First-principles data

PBEsol+DMFT at 600 K with a fixed double counting run on Ti2Mn3Al in P63/mmc, double counting: fixed, bands: pbesol, kelvin: 600 finished: share of the density of states projected onto magnetic ions at the poorer gap edge in dynamical mean-field theory (0 if there is no gap or a wide band sets it) = 0.00 %, electronic heat capacity coefficient by DMFT = 25.2 mJ/(mol K²)
r²SCAN+DMFT at 600 K with a fixed double counting run on Ti5Co8Rh2In5 in R-3m finished: share of the density of states projected onto magnetic ions at the poorer gap edge in dynamical mean-field theory (0 if there is no gap or a wide band sets it) = 0.00 %, electronic heat capacity coefficient by DMFT = 82 mJ/(mol K²)
PBEsol+DMFT at 600 K with a fixed double counting run on VCoRuSi in P4/nmm, double counting: fixed, bands: pbesol, kelvin: 600 finished: share of the density of states projected onto magnetic ions at the poorer gap edge in dynamical mean-field theory (0 if there is no gap or a wide band sets it) = 0.00 %, electronic heat capacity coefficient by DMFT = 24 mJ/(mol K²)
PBEsol+DMFT at 600 K with a fixed double counting run on NiV2S4 in C2/m finished: share of the density of states projected onto magnetic ions at the poorer gap edge in dynamical mean-field theory (0 if there is no gap or a wide band sets it) = 0.00 %, electronic heat capacity coefficient by DMFT = 42.7 mJ/(mol K²)
PBEsol+DMFT at 600 K with a fixed double counting run on TbCoSn2 in P21/m (remark: 4f levels left out) finished: share of the density of states projected onto magnetic ions at the poorer gap edge in dynamical mean-field theory (0 if there is no gap or a wide band sets it) = 0.00 %, electronic heat capacity coefficient by DMFT = 6.96 mJ/(mol K²)
r²SCAN+DMFT at 600 K with a fixed double counting run on C49 TiSi2 in Cmcm finished: share of the density of states projected onto magnetic ions at the poorer gap edge in dynamical mean-field theory (0 if there is no gap or a wide band sets it) = 0.00 %, electronic heat capacity coefficient by DMFT = 1.74 mJ/(mol K²) [experiment: TiSi2 (Fddd): Sommerfeld coefficient = 3.36 mJ/(mol K²) (from 1.6 to 22 K, from the heat capacity, on a single crystal)]
r²SCAN+DMFT at 600 K with a fixed double counting run on Cr3CoNiGeC in F-43m, double counting: fixed, bands: r2scan, kelvin: 600 finished: share of the density of states projected onto magnetic ions at the poorer gap edge in dynamical mean-field theory (0 if there is no gap or a wide band sets it) = 0.00 %, electronic heat capacity coefficient by DMFT = 39.9 mJ/(mol K²)
PBEsol+DMFT at 600 K with a fixed double counting run on TiC6 in R-3m, double counting: fixed, bands: pbesol, kelvin: 600 finished: share of the density of states projected onto magnetic ions at the poorer gap edge in dynamical mean-field theory (0 if there is no gap or a wide band sets it) = 0.00 %, electronic heat capacity coefficient by DMFT = 34.3 mJ/(mol K²)
PBEsol+DMFT at 600 K with a fixed double counting run on Ti6VMn6Fe2Ga2Si in C2/m, double counting: fixed, bands: pbesol, kelvin: 600 finished: share of the density of states projected onto magnetic ions at the poorer gap edge in dynamical mean-field theory (0 if there is no gap or a wide band sets it) = 0.00 %, electronic heat capacity coefficient by DMFT = 97 mJ/(mol K²)
r²SCAN+DMFT at 600 K with a fixed double counting run on Y6Fe3Ni in Cm, double counting: fixed, bands: r2scan, kelvin: 600 finished: share of the density of states projected onto magnetic ions at the poorer gap edge in dynamical mean-field theory (0 if there is no gap or a wide band sets it) = 0.00 %, electronic heat capacity coefficient by DMFT = 50 mJ/(mol K²)
r²SCAN+DMFT at 600 K with a fixed double counting run on Ti2CN in R-3m finished: share of the density of states projected onto magnetic ions at the poorer gap edge in dynamical mean-field theory (0 if there is no gap or a wide band sets it) = 0.00 %, electronic heat capacity coefficient by DMFT = 3.44 mJ/(mol K²)
PBEsol+DMFT at 600 K with a fixed double counting run on V3Ni2N in P4132, double counting: fixed, bands: pbesol, kelvin: 600 finished: share of the density of states projected onto magnetic ions at the poorer gap edge in dynamical mean-field theory (0 if there is no gap or a wide band sets it) = 0.00 %, electronic heat capacity coefficient by DMFT = 20.4 mJ/(mol K²)